DFT results

Within r²SCAN, B1 ZrN is found to have an electrical resistivity at 300 K of 14.7 μΩ-cm. When it is measured, the resistivity is 21 μΩ cm (fcc).
Within r2SCAN+rVV10, Ta₂SbS₄ (space group P-3m1) is found to have an energy width of the hyperbolic regime of 0.32 eV, a metric chroma (C*) of 10, a L* value of 60, an a* (redness/greenness) of 9, a b* of -5 and a plasma energy (minimum over polarisation directions) of 2.47 eV.
ordered Mo₀.₇₅W₀.₂₅S₂ (space group Imm2) was studied in LDA, where its calculated smallest direct gap equals 1.535 eV.
Within PBE, TaAuCs₂Se₄ (space group Fddd) is found to have a volume per atom of 36.6 Å³ per atom.
Within SCAN, cubic CsGeBr₃ (space group Pm-3m) is found to have an electron effective mass m* of 0.11 mₑ.
Within r²SCAN, BaPb2F6 (space group I4/mmm) is found to have a crystal density of 6.79 g/cm³, an energy relative to competing phases of 6 meV/atom and an E_coh of 4.53 eV per atom.
Within r²SCAN, LiSi (space group P4/mmm) is found to have an enthalpy of formation of -0.14 eV per atom. As measured, LiSi (I41/a) has a formation enthalpy of -36.61 kJ/mol, or -0.1897 eV/atom (powder, 298 K).
Ba3MoB2O9 (space group Cm) was studied in r²SCAN, where its calculated band-gap energy equals 3.09 eV.
Within PBEsol, GaAlN2 (space group P3m1) (-0.5% biaxial strain in the (0001) plane) is found to have a total (electronic + ionic) dielectric constant of 9.3.
Within HSEsol, Al₃TlTe₅ (space group Cm) is found to have a calculated band-gap energy of 1.46 eV.
CsRb2P (space group P63/mmc) was studied in r2SCAN+rVV10, where its enthalpy of formation equals -0.29 eV per atom.
Mo₇Sc (space group Im-3m) was studied in PBEsol, where its volume per atom equals 15.6 Å³ per atom.